Calculations on ordered Cd₀.₅Zn₀.₅Se (No. 115) (uniaxial [001] strain of -3%) with HSE06@PBE yield a calculated lowest direct band-gap energy E_dir of 1.794 eV. In experiments on unstrained Cd0.5Zn0.5Se (alloy, F-43m), the band gap is 2.1 eV (experimental value quoted from Adachi's 2009 compilation). With PBEsol, we obtain for In₃N₂As (100) (No. 44) (film thickness 5.6 Å) a nearest-neighbor distance averaged over all atoms of 2.189 Å, a vertical distance between the film's topmost and bottommost nuclei of 4.809 Å and a shortest interatomic distance of 2.068 Å. With PBE, we obtain for MoRe (No. 221) a cell volume per atom of 15.4 Å³ per atom. With HSE06, we obtain for CsTlO2 (R-3m) a calculated minimum direct band gap of 2.28 eV. Calculations on hcp zinc metal (No. 194) (+2.4% biaxial strain parallel to (0001)) with PBEsol yield an out-of-plane strain normal to (0001) of -2.945 %. With r2SCAN, we obtain for Cs₂PdBiAs (No. 40) a D_calc of 5.69 g/cc, an energy relative to the most stable decomposition products of 12 meV per atom and a crystal binding energy relative to isolated atoms of 2.69 eV atom⁻¹. With PBEsol, we obtain for NbGe3 (I4/mmm) a lowest zone-center optical phonon frequency (negative if imaginary) of 57.50 cm^-1. Calculations on Li₆OF₄ (No. 166) with r2SCAN+rVV10 yield a D_calc of 2.27 g/cc and a crystal binding energy relative to isolated atoms of 4.30 eV atom⁻¹. With PBEsol, we obtain for Sr₂ZrSnO₆ (No. 87) a me* of 0.51 m_e. With r2SCAN, we obtain for Na₃SbSeS₃ (No. 160) a cell volume per atom of 24.0 Å³ per atom. With PBEsol, we obtain for Mg3ZnSe4 (Cm) an average distance between Zn and its 4 nearest neighbours of 2.477 Å and an average distance between Mg and its 4 nearest neighbours of 2.561 Å. With r2SCAN, we obtain for rock-salt LaS (Fm-3m) (+1% biaxial strain in the (001) plane) a cell volume per atom of 26.0 Å³ per atom. Measurements on unstrained LaS (Fm-3m) find a volume of 25.08 Å³/atom (diffraction). Calculations on Lu4Nb3VO16 (C2) with an optimally tuned hybrid with spin-orbit coupling yield a calculated band gap of 4.87 eV. Calculations on wurtzite gallium(III) phosphide (No. 186) with PBEsol yield a calculated lowest direct band-gap energy E_dir of 1.298 eV. In the lab, GaP (P63mc) shows a band gap of 2.19 eV (nanostructure, film, 10 K, photoluminescence excitation). With r2SCAN+D4, we obtain for NbS₂Cl₂ (No. 2) a cell volume per atom of 22.4 Å³ per atom. As measured, NbS2Cl2 (C2/m) has a volume of 21.75 Å³/atom (diffraction). Calculations on rorisite (calcium chloride fluoride) with r2SCAN yield a ΔEf of -3.52 eV atom⁻¹. With r2SCAN, we obtain for RbY₄Se₄ (No. 139) a D_calc of 4.84 g/cc, a crystal binding energy relative to isolated atoms of 4.76 eV atom⁻¹ and a DOS(EF) of 0.48 per eV per atom. Calculations on β-ruthenium tetraphosphide (No. 2) (start: r²SCAN) with G0W0@r2SCAN yield a min. Eg^dir (G0W0, r2SCAN start) of 1.81 eV and an offset of the smallest direct gap above the band gap in G0W0 starting from r2SCAN of 0.19 eV. In experiments on it, the band gap is 0.64 eV (h, triclinic, powder, 400 to 550 K, thermal gap, twice the resistivity activation energy, resistivity vs temperature). With VASP (RPBE), we obtain for the bimetallic Pt-on-Pd(111) system at an imposed strain ε = +1% a d-band center of -1.83 eV, an energy of the most favorable exchange with the second layer of -0.03 eV and an ORR overpotential η_ORR of 0.635 V. With r2SCAN+U, we obtain for CrVO₃ (No. 11) a D_calc of 5.05 g/cc and an energy relative to the most stable decomposition products of 172 meV per atom. With LDA, we obtain for NiRhAl₂ (No. 123) a calculated band gap of 0.00 eV. With PBE, we obtain for Cu₂B₂CS₂ (No. 87) (spin-restricted) a cell volume per atom of 15.4 Å³ per atom. Calculations on B1 sodium bromide with PBEsol (remark: without LO-TO splitting) yield a highest optical phonon frequency at Γ of 136 cm^-1. Measurements on NaBr (Fm-3m) find a highest zone-centre phonon of 135 cm⁻¹ (film, far-infrared transmission). With r2SCAN, we obtain for CaEuZr2O6 (Pmc21) a net spin moment of 0.00 μB per atom. Calculations on a sheet of Sb₂STe₂ (No. 160) (2 layers thick) with SevenNet-0+D3(BJ) (machine-learned potential) yield a cleaving energy of 0.44 J/m². With LDA, we obtain for dirubidium telluride (Rb₂Te) (No. 225) (using the Rb₂Se cell parameters) a me* of 0.28 m_e. With PBEsol, we obtain for ordered In₀.₅Ga₀.₅P (No. 31) ([001], [100] shear strain component = +3%) a calculated lowest direct band-gap energy E_dir of 0.909 eV. Experimentally, unstrained In0.5Ga0.5P (alloy, F-43m) has a band gap of 1.92 eV (298 K, totally disordered alloy, near 1:1 Ga:In). Calculations on Tl2Ge2Te3 (C2) with r2SCAN+rVV10 yield a net spin moment of 0.00 μB per atom. Calculations on HgSeO₂F (No. 2) with HSE06 yield a calculated minimum direct band gap of 4.52 eV. With r2SCAN, we obtain for LiZnGaSe₃ (No. 8) a net spin moment of 0.00 μB per atom. With PBEsol, we obtain for wurtzite aluminium nitride (No. 186) a me* of 0.30 m_e. Calculations on Pt₃Ir (No. 187) with PBEsol yield an in-plane ρλ product of 4.358 10⁻¹⁶ Ω m² and a ρ × λ parallel to the c axis of 6.447 10⁻¹⁶ Ω m².